Mo1 Sn1 W1 [I4/mmm, no. 139], under 3 GPa; r²SCAN; unit-cell parameter a 3.180 Å; c-axis lattice parameter 21.81 Å; crystallographic density D$_x$ 12.01 g/cm3; average nearest-neighbour interatomic distance 2.718 Å; minimum distance from Sn to its nearest neighbors 2.819 Å; maximum distance from Sn to its first-shell neighbors 3.224 Å
Ag1 Mg7 Si4 [Cm, no. 8], middle dopant pair; r²SCAN; unit-cell parameter a 13.94 Å; cell length b 8.277 Å; c-axis lattice parameter 10.54 Å; minimum Ag–Ag separation 2.969 Å
W6PtRh [P4/mmm], -1% uniaxial strain along [001]; r²SCAN; unit-cell parameter a 3.979 Å; c-axis lattice parameter 7.843 Å; crystallographic density D$_x$ 18.74 g/cm3; average nearest-neighbour interatomic distance 2.788 Å; minimum distance from W to its nearest neighbors 2.783 Å; maximum distance from W to its first-shell neighbors 2.814 Å
tetragonal TlInSe$_2$; GGA-PBE; unit-cell parameter a 8.275 Å; c-axis lattice parameter 6.967 Å [lab value: a = 8.075 Å]
Ti5Ni7 [P-3m1], Cu substituting for Ni (12-fold site), 1 in 21; r²SCAN; unit-cell parameter a 4.790 Å; c-axis lattice parameter 7.728 Å; average of the 12 shortest interatomic distances from the doping site 2.619 Å; per-atom volume change ΔV/V$_0$ 0.443 %
NbVI6 [P-31m]; r2SCAN+D3(BJ); unit-cell parameter a 7.150 Å; c-axis lattice parameter 6.520 Å
H1 La1 O1 [F-43m, no. 216], N-for-O substitution, 1 of 8 replaced; r²SCAN; unit-cell parameter a 5.682 Å; average of the 4 shortest interatomic distances from the doping site 2.474 Å; per-atom volume change ΔV/V$_0$ 0.474 %
Cd1 O3 Pb1 [R-3, no. 148]; r²SCAN; unit-cell parameter a 5.679 Å; c-axis lattice parameter 15.03 Å
Magnéli phase V$_5$O$_9$ [P-1, no. 2]; AM05; unit-cell parameter a 5.444 Å; cell length b 6.987 Å; c-axis lattice parameter 8.303 Å; angle between the b and c axes 69.14 °; β angle 75.27 °; unit cell angle ∠(a, b) 70.65 ° [lab value: a = 5.47 Å (four-circle X-ray diffraction, on the paper's own axes)]
Dy2 O3 [Ia-3, no. 206]; PBE+D3; unit-cell parameter a 10.606 Å [lab value: a = 10.67 Å (cubic)]
La6In2N [Fm-3m]; r²SCAN; unit-cell parameter a 10.30 Å
Si5Ge3C2 [Cm], at 9 GPa; r²SCAN; unit-cell parameter a 11.77 Å; cell length b 3.476 Å; c-axis lattice parameter 8.668 Å; crystallographic density D$_x$ 4.132 g/cm3; average nearest-neighbour interatomic distance 1.998 Å; minimum distance from Si to its nearest neighbors 1.879 Å
SrMgSi [Pnma], La substituting for Sr, 1 in 16; r²SCAN; unit-cell parameter a 7.780 Å; cell length b 4.588 Å; c-axis lattice parameter 8.520 Å; average of the 16 shortest interatomic distances from the doping site 3.572 Å; per-atom volume change ΔV/V$_0$ -0.128 %
Li3 P1 S4 [I-42m, no. 121]; r²SCAN (remark: doubtful); unit-cell parameter a 5.549 Å
monazite LaPO$_4$; optB88-vdW; unit-cell parameter a 6.535 Å; cell length b 7.102 Å; c-axis lattice parameter 8.317 Å; β angle 126.58 ° [lab value: a = 6.839, b = 7.075, c = 6.508 Å (monazite, P21/n setting, powder XRD, on the paper's own axes)]
As2 Ga3 In3 N4 [P3m1, no. 156], Sn-for-Ga substitution (site 2 of 3), 1 of 9 replaced; r²SCAN; unit-cell parameter a 3.615 Å; c-axis lattice parameter 18.37 Å; average of the 3 shortest interatomic distances from the doping site 2.517 Å; per-atom volume change ΔV/V$_0$ 2.060 %
Ag1 Sb1 Se1 [Pnma, no. 62], -1.6% [001] uniaxial strain; HSE; unit-cell parameter a 13.02 Å; cell length b 4.354 Å; c-axis lattice parameter 6.276 Å; crystallographic density D$_x$ 5.760 g/cm3; average nearest-neighbour interatomic distance 2.583 Å; minimum distance from Sb to its nearest neighbors 2.550 Å
In3 O2 Y6 [I4/mmm, no. 139]; r²SCAN; unit-cell parameter a 4.686 Å; c-axis lattice parameter 24.66 Å; crystallographic density D$_x$ 5.580 g/cm3; average nearest-neighbour interatomic distance 2.578 Å
bromoform (CHBr3) [P63], at 1.5 GPa; HSE06+D3; unit-cell parameter a 6.169 Å; c-axis lattice parameter 6.786 Å; crystallographic density D$_x$ 3.753 g/cm3; average nearest-neighbour interatomic distance 1.582 Å; minimum distance from H to its nearest neighbors 1.084 Å; maximum distance from H to its first-shell neighbors 1.084 Å
Fe1 Ir2 Ti3 [P4/mmm, no. 123], Mg-for-Ti substitution (13-fold site), x_Mg = 8.33%; r²SCAN; unit-cell parameter a 2.951 Å; c-axis lattice parameter 9.744 Å; average of the 13 shortest interatomic distances from the doping site 2.761 Å; per-atom volume change ΔV/V$_0$ -0.240 %
ε-Bi$_2$O$_3$; r²SCAN; unit-cell parameter a 5.082 Å; cell length b 12.69 Å; c-axis lattice parameter 5.604 Å; crystallographic density D$_x$ 8.561 g/cm3; average nearest-neighbour interatomic distance 2.118 Å [lab value: a = 4.955, b = 12.73, c = 5.585 Å (293 K, diffraction, on the paper's own axes); Bi2O3 (α, P21/c): density 9.2 g/cm³ (directly measured density)]
Ni1 Pd3 Se4 [P4$_2$/m, no. 84], Sb-for-Pd substitution (site 1 of 2), 1 of 12 replaced; r²SCAN; unit-cell parameter a 6.796 Å; c-axis lattice parameter 6.901 Å; average of the 4 shortest interatomic distances from the doping site 2.737 Å; per-atom volume change ΔV/V$_0$ 2.687 %
Mg5 Se2 Te3 [I-4m2, no. 119], +1.6% [001] uniaxial strain; r²SCAN; unit-cell parameter a 4.416 Å; c-axis lattice parameter 31.47 Å; crystallographic density D$_x$ 3.584 g/cm3; average nearest-neighbour interatomic distance 2.696 Å; minimum distance from Se to its nearest neighbors 2.609 Å; maximum distance from Se to its first-shell neighbors 2.616 Å
Co6 Cu1 Ti5 [Immm, no. 71]; r²SCAN; unit-cell parameter a 4.045 Å; cell length b 6.116 Å; c-axis lattice parameter 12.04 Å; crystallographic density D$_x$ 7.318 g/cm3; average nearest-neighbour interatomic distance 2.474 Å